Simulation summary

| Crystal | Space group | Case | measured | Method | Calculated lowest direct bandgap [eV] |
|---|---|---|---|---|---|
| GaCd2AgSe4 (100) surface | #121 | 15.0-Å-thick slab | bulk GaCd2AgSe4 (Pmn21): band gap = 1.7 eV (293 K, optical absorption edge) | HSE | 1.707 |